First-principles data

DFT-PBEsol gives a neutral As vacancy defect (Vac_{As}) (8-fold site) in As3 Ge1 Hf2 in P-4m2, No. 115 (24-atom host supercell) a density of states within about 0.4 eV of the Fermi energy of 0.359 states/eV per atom.

DFT-HSE06 predicts that Fe1 Ru2 Sc3 in P4/mmm, No. 123 has a density of states within about 0.4 eV of the Fermi energy of 0.352 states/eV per atom, a near-EF spin polarization of -6.19 % and a maximum local spin moment of 2.946 μ_B.

DFT-r2SCAN predicts that Ca1 Cd12 Gd3 in P-6m2, No. 187 has a density of states within about 0.4 eV of the Fermi energy of 0.501 states/eV per atom, a near-EF spin polarization of -7.97 % and a maximum local spin moment of 7.315 μ_B.

DFT-PBEsol gives Hf5 Se2 Te6 in C2/m, No. 12 a density of states within about 0.4 eV of the Fermi energy of 0.467 states/eV per atom.

DFT-r2SCAN predicts that Ti on the Yb site (Ti_{Yb}) in zircon-type YbVO4 (sublattice concentration 1/6) (remark: 4f moments left out) has a density of states within about 0.4 eV of the Fermi energy of 0.042 states/eV per atom, a near-EF spin polarization of 53.96 %, a total magnetic moment per cell of 1.001 μ_B and a maximum local spin moment of 0.742 μ_B.

DFT-PBEsol gives I on the Se site (I_{Se}) (next to 4 Cu) in ordered Cu2Te0.5Se2.5 in Pmmn, No. 59 (sublattice concentration 1/20) a density of states within about 0.4 eV of the Fermi energy of 0.554 states/eV per atom.

OFR2 gives VCu2 in Immm a density of states within about 0.4 eV of the Fermi energy of 0.836 states/eV per atom.

DFT-PBEsol gives As on the S site (As_{S}) in Ag2 Cu1 S4 Sn1 in I-4, No. 82 (25% As doping) a density of states within about 0.4 eV of the Fermi energy of 0.491 states/eV per atom.

v2-sregTM gives Fe2B in I4/mcm a density of states within about 0.4 eV of the Fermi energy of 0.665 states/eV per atom, a near-EF spin polarization of -17.29 % and a maximum local spin moment of 1.986 μ_B. As measured, Fe2B (I4/mcm) has an ordered moment of 1.9 μB (tetragonal CuAl2-type, for Fe).

DFT-HSE06 gives Ge on the Mo site (Ge_{Mo}) in Mo1 N1 in P3m1, No. 156 (sublattice concentration 1/18) a density of states within about 0.4 eV of the Fermi energy of 0.399 states/eV per atom.

vdW-DF2 gives Ge2 Pb1 Si1 in Amm2, No. 38 a density of states within about 0.4 eV of the Fermi energy of 0.204 states/eV per atom.

optB88-vdW gives Br on the S site (Br_{S}) (next to 3 Ba and 3 Y) in Ba1 S3 Y2 in P-3m1, No. 164 (8.33% Br doping) a density of states within about 0.4 eV of the Fermi energy of 0.398 states/eV per atom.

optB88-vdW predicts that PtGe3Se4Te4 in Cm has a density of states within about 0.4 eV of the Fermi energy of 0.548 states/eV per atom.

DFT (LDA) predicts that C1 In1 V2 in P6_3/mmc, No. 194 has a density of states within about 0.4 eV of the Fermi energy of 0.699 states/eV per atom.

DFT-r2SCAN gives Ti substituting for Mo in D019 MoCo3 in P63/mmc (1 in 6) a density of states within about 0.4 eV of the Fermi energy of 0.645 states/eV per atom, a near-EF spin polarization of -5.64 % and a maximum local spin moment of 0.675 μ_B.

DFT-PBEsol gives Si substituting for Ge in SrPt4Ge12 in Im-3 (4.17% Si) a density of states within about 0.4 eV of the Fermi energy of 0.476 states/eV per atom.

DFT-r2SCAN predicts that BaTiS3 in Pm-3m has a density of states within about 0.4 eV of the Fermi energy of 0.217 states/eV per atom.

DFT-HSE06 predicts that Nb2 Ti6 V1 Zn3 in Cmmm, No. 65 has a density of states within about 0.4 eV of the Fermi energy of 0.948 states/eV per atom.

v2-sregTM gives ScPd3Au3 in R-3 a density of states within about 0.4 eV of the Fermi energy of 0.476 states/eV per atom.

mBEEF gives Na substituting for Ag in hcp Ag in P63/mmc (1 in 36) a density of states within about 0.4 eV of the Fermi energy of 0.266 states/eV per atom.

rev-vdW-DF2 predicts that Cu1 Ru1 Sc1 Zr1 in Imm2, No. 44 has a density of states within about 0.4 eV of the Fermi energy of 0.688 states/eV per atom.

r2SCAN+D3(BJ)-ATM predicts that Al4 Ru2 Sc3 Ti3 in I4/mmm, No. 139 has a density of states within about 0.4 eV of the Fermi energy of 0.718 states/eV per atom and a mixing enthalpy with respect to P4/mmm Sc3RuAl2 and P4/mmm Ti3RuAl2 of 25.76 meV per atom.

GAM predicts that Ta substituting for Ca in CaPtGe in P213 (1 in 8) has a density of states within about 0.4 eV of the Fermi energy of 0.449 states/eV per atom.

vdW-DF2 gives Al1 Ga3 S4 Se1 Te1 in Cm, No. 8 a density of states within about 0.4 eV of the Fermi energy of 0.089 states/eV per atom.